Calculations on ZrWC₂ (No. 187) with PBE (remark: doubtful: it includes the strain energy of another functional's geometry) yield an enthalpy of formation of -0.43 eV atom⁻¹. Calculations on NbMo₃ (No. 123) with PET-OMat-S (machine-learned potential) yield a minimum optical phonon frequency ω_min at the Γ point (imaginary modes negative) of 157.2 cm⁻¹. With PBE, we obtain for DyAu₆In (No. 59) an enthalpy of formation of -0.41 eV atom⁻¹. Calculations on HgO (F-43m) with optB86b-vdW yield an enthalpy of formation of -0.24 eV atom⁻¹. Experiment gives HgO (montroydite, Pnma) a formation enthalpy of -21.7 kcal/mol (red form). Calculations on K₂Cu₃(AsO₄)₃ (No. 82) with r²SCAN yield a density of 3.74 g/cm³, an E_hull (compound itself excluded from the hull) of 77 meV per atom, an E_coh of 4.04 eV atom⁻¹ and a density of states at the Fermi level of 0.52 per eV per atom. With r²SCAN, we obtain for SnAs₃ (No. 166) a density of 5.84 g/cm³, an E_hull (compound itself excluded from the hull) of 0 meV per atom, an E_coh of 3.01 eV atom⁻¹ and a density of states at the Fermi level of 0.22 per eV per atom. Calculations on La₂GeI₂ (No. 166) (temperature: 300) with Boltzmann equation in PET-MAD, on a structure that the potential relaxed and DFT didn't yield a coherence (tunnelling) conductivity normalised to total κL at 300 K (BTE, MLIP force constants) of 1 %, a four-phonon scattering fraction for heat-carrying phonons at 300 K (BTE, MLIP) of 9 % and a thermal-conductivity-weighted median phonon mean free path at 300 K from the BTE with a machine-learning interatomic potential of 40.9 nm. Calculations on potassium tetrachlorochromate(II) (No. 55) with PBE yield a magnetic moment per atom of 0.57 μB/atom. Calculations on Ac₃GaO₆ (No. 36) with r²SCAN yield a density of 8.09 g/cm³, an E_hull (compound itself excluded from the hull) of 7 meV per atom and an E_coh of 6.34 eV atom⁻¹. With r2SCAN+rVV10, we obtain for Cs₂AuCl (No. 123) an enthalpy of formation of -1.31 eV atom⁻¹. With r2SCAN+rVV10, we obtain for BaHgS₂ (No. 26) (remark: without LO-TO splitting) an ω_max(Γ) of 355 cm⁻¹. Calculations on a sheet of MoTe2 with PBEsol yield a vacuum work function of 4.50 eV. Calculations on EuIr₂P (No. 166) with r²SCAN yield an enthalpy of formation of -0.80 eV atom⁻¹. Calculations on bismuth(V) fluoride (No. 15) with HSE06 yield a calculated direct gap Eg^dir of 4.36 eV. Calculations on tungsten monoboride (No. 187) (no spin) with PBE yield a volume per atom of 11.5 Å3/atom. Experimentally, WB (I41/amd) has a volume of 10.27 Å³/atom (diffraction). Calculations on TlBi₄F (No. 164) with a learned potential, harmonic, on a structure that the potential relaxed and DFT didn't yield a lowest zone-center optical phonon frequency (MLIP, imaginary shown as negative) of 14 cm⁻¹, a highest Γ-point phonon frequency without LO-TO splitting (machine-learning potential) of 252 cm⁻¹, a minimum phonon frequency over cell-doubling q-points with a machine-learned interatomic potential (negative values denote imaginary frequencies) of 7 cm⁻¹, an imaginary soft-mode frequency from an ML potential (most negative value, 0 if none) of -21 cm⁻¹ and a maximum phonon frequency (machine-learning potential) of 279 cm⁻¹. Calculations on AuZnAs (No. 216) with PET-OMat-S (machine-learned potential) yield a minimum optical phonon frequency ω_min at the Γ point (imaginary modes negative) of 22.99 cm⁻¹. Calculations on TlLaTeO6 (P312) with r²SCAN yield an enthalpy of formation of -1.82 eV atom⁻¹. Calculations on Ba₂BC₂N₂(CN) (No. 8) (compare: mixture) with PBEsol yield a volume V from the PBE functional revised for solids (PBEsol) of 17.95 Å3/atom and a formation energy calculated with the PBEsol functional of -0.336 eV atom⁻¹. With r²SCAN, we obtain for Co substituting for Fe in a sheet of H2FeO2 (1 in 7) (remark: doubtful: the reference from which the result counts may be unsound) a per-atom area change ΔA/A0 of -2.515 %. With PET-OMat-S (machine-learned potential), we obtain for Nb₂TiWO₈ (No. 8) (remark: doubtful: it relaxed to a cell whose proportions differ from the given one's by over 8%; without LO-TO splitting) an ω_max(Γ) of 837 cm⁻¹. Calculations on AlB2-type scandium diboride with LDA yield a DOS near EF (about ±0.4 eV) of 0.291 states/eV per atom. With PBE, we obtain for boron monophosphide (No. 225) an enthalpy of formation of 0.64 eV atom⁻¹. Measurements on BP (F-43m) find a formation enthalpy of -115.5 kJ/mol (298 K, fluorine combustion calorimetry). With r²SCAN, we obtain for CaNi₂SiP₂ (No. 139) a density of 3.96 g/cm³, an E_coh of 4.12 eV atom⁻¹ and a density of states at the Fermi level of 0.532 per eV per atom.